With r²SCAN, we obtain for Sr₂Pb₂GdCu₃O₈ (P4/mmm) an effective mass of electrons of 0.93 m0. Calculations on Nb3S (Pm-3n) with AM05 yield a mean atomic volume of 15.7 Å³ per atom. With perturbation theory (r2SCAN), we obtain for Tl₂CaSe₂ (R-3m) (temperature: 600, bands: hse06, carriers: electrons, doping: 19) an ion-clamped dielectric constant passed to AMSET of 7.5. With r²SCAN, we obtain for Cd₃(AsO₄)₂ (P-1) a calculated electronic band gap of 2.19 eV. With r²SCAN, we obtain for a (110)-oriented surface of TaNi₂Al₃ (P4/mmm) (4.0 Å film) (remark: doubtful) a D(E) averaged from about 0.2 eV below to about 0.2 eV above EF of 0.520 states/eV per atom. With LDA, we obtain for TiNiIn (P6₃/mmc) (on the lattice of TiPtIn) a D(E) averaged from about 0.2 eV below to about 0.2 eV above EF of 0.822 states/eV per atom and a largest single-site spin moment (m_max) of 0.000 μB. With r²SCAN, we obtain for the (101) surface of Sm2CrNiSi4 (Pmmn) a surface energy per unit area of 1.61 J/m². With HSE06, we obtain for Ga on Zr's site next to La on Zr's site in monoclinic ZrO2 (P21/c) (remark: the host may rearrange around Ga_Zr–La_Zr(+1); a lower state of Ga_Zr–La_Zr(+1) may be missing; shallow levels aren't counted) a highest stable charge state q_max of 1 e. With HSE06, we obtain for LuCu₂ScO₂Se₂ (P4mm) a calculated electronic band gap of 2.29 eV. With r²SCAN, we obtain for Cd₂ZrF₈·6H₂O (C2/c) a r2SCAN-calculated gap in the absence of spin-orbit effects of 5.35 eV. With r2SCAN+rVV10, we obtain for P63/mmc InGaO3(11-20) on Pbca PdSe2(001) a work of interfacial separation of 0.58 J/m², a shortest interatomic distance across the interface of 2.75 Å and an interface dipole of 0.45 eV. With r²SCAN, we obtain for the (010) surface of VRh2Zn (Pmmm) (ending in half a plane of Rh over Zn) an electron work function of 3.83 eV. Calculations on neutral interstitial Cs (Csᵢ) in Cs₂IrPdO₆ (P-3m1) (30-atom cell, from the pure elements) with r2SCAN+D3(BJ) (remark: not the ground state; doubtful: it includes the strain energy of another functional's geometry) yield a defect formation energy of -0.20 eV. Calculations on Hf₃VP₄ (P3m1) with r²SCAN yield a min. optical phonon freq. at Γ (imag. as negative) of 85.73 cm^-1. With r2SCAN+U, we obtain for BiCo2BP2O10 (P21/m) a maximum integrated spin magnetization within an atomic sphere of 2.63 μB and an altermagnetic stabilisation energy, min E_other − min EAM of -2.5 meV per magnetic atom. Calculations on Ti₃Fe₃N (Fd-3m) with r²SCAN yield a formation energy of -0.73 eV atom⁻¹. Calculations on Fr₂NbBr₅Cl (I4mm) with r2SCAN+rVV10 yield a size of the spin moment per niobium atom with spin-orbit interaction included of 0.62 μB. Calculations on YAlS₃ (Ama2) with r2SCAN+rVV10 shifted to the HSE06 gap yield an absorption threshold for vertical transitions at α = 1 μm⁻¹ of 3.54 eV, a calculated offset of the absorption onset above the band gap of 0.25 eV, an absorption threshold for vertical transitions at α = 10 μm⁻¹ of 4.08 eV, an optical absorption coefficient for vertical transitions at a wavelength of 589 nm of 0.00 per μm and a theoretical maximum power conversion efficiency of a 0.5 μm thick solar cell from direct absorption of 1.3 %. Calculations on MoPO5 (C2/c) (at 8 GPa) with PBEsol yield a mean atomic volume of 11.0 Å³ per atom. As measured, MoPO5 (Cc) at ambient pressure has a volume of 12.23 Å³/atom (300 K, diffraction). Calculations on an interstitial H atom (Hᵢ) in hcp Ni with r²SCAN yield a binding energy of a single interstitial H atom of -0.13 eV and a lattice volume expansion due to a single hydrogen interstitial of 2.1 Å3. With r²SCAN, we obtain for Mg₅Pt₆In (Immm) a (ρλ)_max (worst transport axis) of 19.2 ×10⁻¹⁶ Ω m². With r²SCAN, we obtain for a (010)-oriented surface of GdGa (Cmcm) (top layer Gd, then Ga) an average surface stress (fxx + fyy)/2 (positive in tension) of 0.7 N/m. Calculations on Mg2CoO4 (Fd-3m) with r2SCAN+U shifted to the HSE06 gap yield a static index of refraction (electronic only) of 2.21, a clamped-ion dielectric permittivity ε(∞) of 4.90, a refractive index at 589 nm of 2.45, an absorption threshold for vertical transitions at α = 1 μm⁻¹ of 2.75 eV, a calculated offset of the absorption onset above the band gap of 0.17 eV and an absorption threshold for vertical transitions at α = 10 μm⁻¹ of 2.87 eV. With r2SCAN+U, we obtain for AgPb₂Zn₂GaW₂O₁₂ (I4₁/acd) a mean atomic volume of 13.1 Å³ per atom.